Calculations on the iron aluminum germanide Fe4AlGe3 [R3, #146] with r2SCAN yield a modulus of rigidity (G) of 72 GPa and an elastic modulus of 183 GPa.

Calculations on Ga substituting for Ge (next to 1 Mo, 5 Si and 4 W) in WMoGe2Si2 [P4mm] (25% Ga) with PBE yield a density of states N(E) averaged over approximately EF ± 0.4 eV of 0.250 states/eV per atom.

Calculations on BaNaPo3 [Cmcm, #63] with r2SCAN+rVV10 yield a net magnetization of 0.00 μB/atom.

Calculations on the iron cobalt aluminum silicide FeCoAlSi [F-43m, #216] with r2SCAN yield a largest site-resolved magnetic moment of 0.65 μB, a net magnetization of 0.00 T, a magnitude of the spin polarization at the Fermi level of 0.0 % and a magnetic energy difference ΔE = E_other − EFM (lowest-energy other order) of -19 meV per magnetic atom.

With PBE, we obtain for the scandium hafnium oxide Sc2Hf5O13 [P1, #1] a volumetric mass density of 8.56 g/cc, a ΔE vs. competing phases of 61 meV atom⁻¹ and a cohesive energy of 7.47 eV/atom.

Calculations on the bismuth titanium oxide Bi4Ti3O12 [Fmm2, #42] with r2SCAN+rVV10 yield a net magnetization of 0.00 μB/atom.

With PET-OMAD-S (machine-learned potential), we obtain for the yttrium gallium aluminum nitride YGa2AlN4 [P2/m, #10] an E_f of -0.75 eV/atom.

With MS2, we obtain for the cadmium mercury sulfide CdHgS2 [P-4m2, #115] an electron effective mass m* of 0.07 m_e.

With r2SCAN, we obtain for the calcium palladium hydride Ca2PdH4 [I4/mmm, #139] a volumetric mass density of 3.67 g/cc, a cohesive energy of 3.13 eV/atom and a DOS at the Fermi level of 0.134 per eV per atom.

With r2SCAN, we obtain for the Sr-Y-Ni compound Sr8YNi [P-3m1, #164] a volumetric mass density of 2.92 g/cc.

Calculations on FeVO(PO4) [P-1] with r2SCAN+U yield a calculated minimum direct band gap of 0.62 eV.

With r2SCAN+rVV10, we obtain for the bismuth indium telluride BiInTe3 [R3m, #160] a volumetric mass density of 6.49 g/cc, a ΔE vs. competing phases of 28 meV atom⁻¹ and a cohesive energy of 2.85 eV/atom.

With PBEsol, we obtain for the Y-Al compound YAl2 [Fd-3m, #227] a cell volume per atom of 19.8 Å3/atom.

Calculations on the iron niobium oxide FeNbO4 [C2/m, #12] with r2SCAN+U yield a volumetric mass density of 4.60 g/cc and a ΔE vs. competing phases of -17 meV atom⁻¹.

Calculations on α-Ti [P6_3/mmc, #194] (at p = 12 GPa) with MEAM (force field) yield a cell volume per atom of 16.1 Å3/atom. Measurements on Ti (P63/mmc) at ambient pressure find a volume of 17.66 Å³/atom (diffraction).

With r2SCAN+rVV10, we obtain for Sn2Mo3O8 [R3m] a modulus of rigidity (G) of 33 GPa and an elastic modulus of 82 GPa.

With r2SCAN+rVV10, we obtain for LiVF3 [R-3] a ΔE vs. competing phases of 26 meV atom⁻¹.

With r2SCANh, we obtain for the lithium lutetium tantalum oxide LiLu2TaO6 [R3, #146] a calculated minimum direct band gap of 5.64 eV and a volumetric mass density of 8.59 g/cc.

With r2SCAN, we obtain for the rubidium sodium osmium oxide Rb2NaOsO6 [Fmm2, #42] a volumetric mass density of 5.17 g/cc, a ΔE vs. competing phases of 35 meV atom⁻¹ and a cohesive energy of 4.20 eV/atom.

Calculations on the tantalum niobium tungsten boride TaNbW2B4 [Pmm2, #25] with r2SCAN yield an E_f of -0.64 eV/atom.

With r2SCAN, we obtain for the europium cobalt rhodium nitride Eu2CoRhN2 [Pmmm, #47] a net magnetization of 1.92 μB/atom.

With rVV10, we obtain for a two-dimensional structure of MnSb2F12 [P-1, #2] (2 layers thick) a cleavage energy of 0.27 J/m².

Calculations on ZrNbSi [P3m1] with PBEsol yield a density of states N(E) averaged over approximately EF ± 0.2 eV of 0.635 states/eV per atom, a Fermi velocity averaged over the Fermi surface of 4.414 10⁵ m/s, a Voigt–Reuss–Hill shear modulus of 34.30 GPa, a modulus of elasticity (Hill average) of 94.48 GPa, a c11 of 176.5 GPa and a c12 of 89.12 GPa.

Calculations on the titanium tantalum niobium carbide TiTa2NbC4 [I-4m2, #119] with PET-OMAD-S (machine-learned potential) (remark: without LO-TO splitting) yield an ω_max(Γ) of 658 cm-1.